compound  symmetry  case  theory  remark  highest Γ-point phonon frequency [cm^-1]  experimental value
Ta₃Nb₄  I4/mmm  -2.4% biaxial strain parallel to (001), zero out-of-plane strain  r2SCAN  without LO-TO splitting  217  -
RbH3P2O6  P-1  -  r2SCAN  without LO-TO splitting  2890  -
GaAl2BSb4  R3m  -  PET-OMat-S (machine-learned potential)  without LO-TO splitting  517  -
PbSr₃S₄  P4/mmm  in the unit cell of BaSr₃S₄  PBEsol  without LO-TO splitting  227  -
Pt₄SiGe₃  Pmm2  in the unit cell of Sn₄SiGe₃  PBEsol  without LO-TO splitting  267  -
TaV₂Ni₆Hg₃  Cmmm  -  PET-OMat-S (machine-learned potential)  without LO-TO splitting  277  -
Ba₅P₂OS  Cmc2₁  -  r²SCAN+rVV10  without LO-TO splitting  377  -
GaS₂  P1̄  -  r²SCAN+rVV10  without LO-TO splitting  472  -
Na₅NCl₂  R3̄m  -  PBEsol  without LO-TO splitting  400  -
ilmenite-type MgGeO₃  R3̄  -  r2SCAN  without LO-TO splitting  714  highest zone-centre phonon 719 cm⁻¹ (powder, 293 K, Raman spectroscopy)
PbZrO₄  I4₁/a  -  r2SCAN  without LO-TO splitting  659  -
TaRh2Ga  I4/mmm  -  PBEsol  without LO-TO splitting  221  -